compound, space group, case, theory, remark, computed energy band gap [eV], experimental value
trigonal Na2V2B2O9, P-3, -, r²SCAN, -, 3.0, -
monoclinic AgCuGa2Te2Se2, C2, -, HSE, -, 1.2, -
rhombohedral Al2PAs, R3m, -, PBE0, -, 2.6, -
orthorhombic CsYZnSe3, Cmcm, -, HSE, -, 3.1, "band gap 2.29 eV ((001) face, optical)"
cubic LiHgReO4, F-43m, -, HSE, -, 3.5, -
LiZnN, F-43m, +1.5% biaxial strain in the (111) plane, GGA-PBEsol, -, 0.6, unstrained LiZnN (F-43m): band gap 1.98 eV (photoacoustic spectroscopy)
trigonal MgZn2S2Te, P3m1, on the lattice of CdZn2S2Te, HSE, -, 1.4, -
monoclinic In2AlAsSb2, Cm, -, PBE+D3(BJ), doubtful: so small a gap may close between the k-points, 0.1, -